Experimental results

formula, source, cell volume [Å³]
"Dy3InN (Pm-3m, Z = 1, diffraction)", measured, 109.6